DFT results

| compound | space group | case | theory | remark | result | measured |
|---|---|---|---|---|---|---|
| Pd5SeZn | P4/mmm | - | r2SCAN | - | S_vib at 50 K 31.5 J/(mol K); S_vib at 100 K 98.0 J/(mol K); S_vib at 200 K 198.8 J/(mol K); S_vib at 298 K 264.6 J/(mol K); S_vib at 600 K 384.3 J/(mol K); S_vib at 1000 K 472.5 J/(mol K) | - |
| N3UY2 | Immm | - | r2SCAN | - | E above hull 13 meV atom⁻¹; crystal binding energy relative to isolated atoms 6.50 eV atom⁻¹; Fermi-level density of states 0.32 per eV per atom; Sommerfeld parameter γ from the bare DOS at EF 4.56 mJ/(mol K²); crystallographic density Dx 8.64 g/cm³; heat of formation with spin-orbit effects included -1.833 eV atom⁻¹ | - |
| C14H14MnN2O5S2 | C2/c | - | r2SCAN+rVV10 | - | CV at 50 K 87 J/(mol K); CV at 100 K 175 J/(mol K); CV at 200 K 293 J/(mol K); CV at 298 K 391 J/(mol K); CV at 600 K 616 J/(mol K); CV at 1000 K 760 J/(mol K) | - |
| NiSi (nickel monosilicide) | Pmmn | - | r2SCAN | - | CV at 50 K 5.6 J/(mol K); CV at 100 K 20.4 J/(mol K); CV at 200 K 37.6 J/(mol K); CV at 298 K 43.6 J/(mol K); CV at 600 K 48.2 J/(mol K); CV at 1000 K 49.2 J/(mol K) | NiSi (Pnma): heat capacity 45.54 J/(mol K) (298.15 K, adiabatic calorimetry) |
| Ti3VS3Se5 | P3m1 | -1.5% uniaxial strain along [1-100] | PBEsol+DMFT | - | electronic specific heat coefficient Cel/T 17.89 mJ/(mol K²) | - |
| Mg2RuAl3 | P63/mmc | - | r2SCAN | - | E above hull 83 meV atom⁻¹; crystal binding energy relative to isolated atoms 3.73 eV atom⁻¹; Fermi-level density of states 0.58 per eV per atom; Sommerfeld parameter γ from the bare DOS at EF 8.22 mJ/(mol K²); crystallographic density Dx 3.82 g/cm³ | - |
| ordered Mg0.25Cd0.75Se | P-43m | - | PET-OMAD-S (machine-learned potential) | - | linear CTE α_avg (300 K) 3.736 ×10⁻⁶ K⁻¹; macroscopic Grüneisen parameter at room temperature 0.388; isobaric heat capacity at room temperature 47.72 J/(mol K); entropy at 298.15 K 82.30 J/(mol K) | - |
| Br8CsOsRb2 | P-1 | - | r2SCAN+rVV10 | - | E above hull 82 meV atom⁻¹; crystal binding energy relative to isolated atoms 3.00 eV atom⁻¹; Fermi-level density of states 0.49 per eV per atom; Sommerfeld parameter γ from the bare DOS at EF 13.9 mJ/(mol K²); crystallographic density Dx 4.55 g/cm³; heat of formation with spin-orbit effects included -1.100 eV atom⁻¹ | - |
| CoMgZr | Cmcm | - | r2SCAN | - | E above hull 83 meV atom⁻¹; crystal binding energy relative to isolated atoms 4.17 eV atom⁻¹; Fermi-level density of states 0.62 per eV per atom; Sommerfeld parameter γ from the bare DOS at EF 4.38 mJ/(mol K²); crystallographic density Dx 5.20 g/cm³ | - |
| BaPd2Sb2 | I4/mmm | - | PBEsol+DMFT | - | electronic specific heat coefficient Cel/T 4.710 mJ/(mol K²) | - |
| TaRuAs | F-43m | - | r2SCAN | - | lowest q = 0 optical phonon frequency ν_opt (minus sign if imaginary) 178.7 cm-1; linear CTE α_avg (300 K) 5.649 ×10⁻⁶ K⁻¹; macroscopic Grüneisen parameter at room temperature 1.590; isobaric heat capacity at room temperature 70.35 J/(mol K); entropy at 298.15 K 91.11 J/(mol K) | - |
| glassy As–Sb–Te–Se (8 at.% As, 18 at.% Sb, 47 at.% Te and 27 at.% Se) | - | - | r2SCAN+rVV10 | a learned potential made the glass | phonon contribution to the entropy at room temperature 5.80 k_B per atom; phonon zero-point energy 19.3 meV atom⁻¹ | - |
| Sc2InAlN4 | Cmmm | - | PBEsol | - | lowest q = 0 optical phonon frequency ν_opt (minus sign if imaginary) 137.2 cm-1; linear CTE α_avg (300 K) 9.277 ×10⁻⁶ K⁻¹; macroscopic Grüneisen parameter at room temperature 1.965; isobaric heat capacity at room temperature 157.28 J/(mol K); entropy at 298.15 K 139.28 J/(mol K) | - |
| AlBS3 | Cmc21 | - | r2SCAN+rVV10 | - | S_vib at 50 K 3.5 J/(mol K); S_vib at 100 K 17.5 J/(mol K); S_vib at 200 K 56.5 J/(mol K); S_vib at 298 K 91.5 J/(mol K); S_vib at 600 K 167.0 J/(mol K); S_vib at 1000 K 228.0 J/(mol K) | - |
| Cr3V | Fm-3m | - | r2SCAN | - | E above hull 37 meV atom⁻¹; crystal binding energy relative to isolated atoms 3.75 eV atom⁻¹; Fermi-level density of states 0.61 per eV per atom; Sommerfeld parameter γ from the bare DOS at EF 5.72 mJ/(mol K²); crystallographic density Dx 6.70 g/cm³ | - |
| Fe2Y6Zn | Immm | - | r2SCAN | - | E above hull 69 meV atom⁻¹; crystal binding energy relative to isolated atoms 3.97 eV atom⁻¹; Fermi-level density of states 0.84 per eV per atom; Sommerfeld parameter γ from the bare DOS at EF 17.73 mJ/(mol K²); crystallographic density Dx 5.14 g/cm³ | - |
| NiSn3Y3 | C2/m | - | r2SCAN | - | E above hull 15 meV atom⁻¹; crystal binding energy relative to isolated atoms 4.60 eV atom⁻¹; Fermi-level density of states 0.50 per eV per atom; Sommerfeld parameter γ from the bare DOS at EF 8.33 mJ/(mol K²); crystallographic density Dx 6.61 g/cm³; heat of formation with spin-orbit effects included -0.777 eV atom⁻¹ | - |
| O4WZn2 | C2/c | - | r2SCAN+U | - | CV at 50 K 34.3 J/(mol K); CV at 100 K 71.4 J/(mol K); CV at 200 K 114.8 J/(mol K); CV at 298 K 137.2 J/(mol K); CV at 600 K 162.4 J/(mol K); CV at 1000 K 170.1 J/(mol K) | - |
| InMgSc2 | Fm-3m | - | PBEsol | - | lowest q = 0 optical phonon frequency ν_opt (minus sign if imaginary) 157.9 cm-1; linear CTE α_avg (300 K) 13.27 ×10⁻⁶ K⁻¹; macroscopic Grüneisen parameter at room temperature 1.427; isobaric heat capacity at room temperature 97.80 J/(mol K); entropy at 298.15 K 137.28 J/(mol K) | - |
| hafnium tin carbide MAX phase (Hf2SnC) | P6_3/mmc | - | r2SCAN | - | CV at 50 K 27.6 J/(mol K); CV at 100 K 56.0 J/(mol K); CV at 200 K 76.4 J/(mol K); CV at 298 K 86.0 J/(mol K); CV at 600 K 95.6 J/(mol K); CV at 1000 K 98.0 J/(mol K) | - |
| GeLaPd | P6_3/mmc | - | PBEsol+DMFT | - | electronic specific heat coefficient Cel/T 7.143 mJ/(mol K²) | - |
| Pt2Se6Sn | C2/m | - | r2SCAN+rVV10 | - | S_vib at 50 K 34.2 J/(mol K); S_vib at 100 K 106.2 J/(mol K); S_vib at 200 K 228.6 J/(mol K); S_vib at 298 K 311.4 J/(mol K); S_vib at 600 K 463.5 J/(mol K); S_vib at 1000 K 576.9 J/(mol K) | - |
| Hf2N4Ti3 | P-3m1 | - | r2SCAN | - | E above hull 65 meV atom⁻¹; crystal binding energy relative to isolated atoms 6.84 eV atom⁻¹; Fermi-level density of states 0.37 per eV per atom; Sommerfeld parameter γ from the bare DOS at EF 7.92 mJ/(mol K²); crystallographic density Dx 8.96 g/cm³; heat of formation with spin-orbit effects included -1.731 eV atom⁻¹ | - |
| In2NiSc3 | P4/mmm | - | PBEsol+DMFT | - | electronic specific heat coefficient Cel/T 11.352 mJ/(mol K²) | - |
| chalcopyrite CuInSe2 | I-42d | - | PBEsol | - | linear CTE α_avg (300 K) 6.648 ×10⁻⁶ K⁻¹; macroscopic Grüneisen parameter at room temperature 0.763; isobaric heat capacity at room temperature 95.96 J/(mol K); entropy at 298.15 K 158.76 J/(mol K) | linear thermal expansion coefficient 6.6 10⁻⁶/K, standard entropy 163 J/(mol K) (298 K, EMF) |
| NbRu2Sc | P4/mmm | - | r2SCAN | - | E above hull 25 meV atom⁻¹; crystal binding energy relative to isolated atoms 6.33 eV atom⁻¹; Fermi-level density of states 0.25 per eV per atom; Sommerfeld parameter γ from the bare DOS at EF 2.36 mJ/(mol K²); crystallographic density Dx 8.86 g/cm³ | - |
| CoGaIrSc | F-43m | - | PBEsol+DMFT | - | electronic specific heat coefficient Cel/T 2.156 mJ/(mol K²) | - |
| AgBi3Ca3 | C2/m | - | r2SCAN+rVV10 | - | E above hull 71 meV atom⁻¹; crystal binding energy relative to isolated atoms 3.24 eV atom⁻¹; Fermi-level density of states 0.09 per eV per atom; Sommerfeld parameter γ from the bare DOS at EF 1.47 mJ/(mol K²); crystallographic density Dx 6.85 g/cm³; heat of formation with spin-orbit effects included -0.725 eV atom⁻¹ | - |
| TeZr2 | Pnma | element: Te | a learned potential, harmonic, at constant volume, on a structure that the potential relaxed and DFT didn't | - | harmonic phonon heat capacity at 298 K calculated with a machine-learned potential 71.4 J/(mol K) | - |
| C2Cr2Mn3 | C2/c | - | r2SCAN | - | E above hull 98 meV atom⁻¹; crystal binding energy relative to isolated atoms 4.51 eV atom⁻¹; Fermi-level density of states 0.33 per eV per atom; Sommerfeld parameter γ from the bare DOS at EF 5.39 mJ/(mol K²); crystallographic density Dx 6.80 g/cm³ | - |
| NbNiRhTa | P4mm | - | r2SCAN | - | E above hull 66 meV atom⁻¹; crystal binding energy relative to isolated atoms 6.45 eV atom⁻¹; Fermi-level density of states 0.52 per eV per atom; Sommerfeld parameter γ from the bare DOS at EF 4.92 mJ/(mol K²); crystallographic density Dx 11.93 g/cm³; heat of formation with spin-orbit effects included -0.331 eV atom⁻¹ | - |
| Mg3P2 | Ia-3 | - | r2SCAN | - | CV at 50 K 15.5 J/(mol K); CV at 100 K 53.0 J/(mol K); CV at 200 K 95.5 J/(mol K); CV at 298 K 110.0 J/(mol K); CV at 600 K 121.0 J/(mol K); CV at 1000 K 123.5 J/(mol K) | - |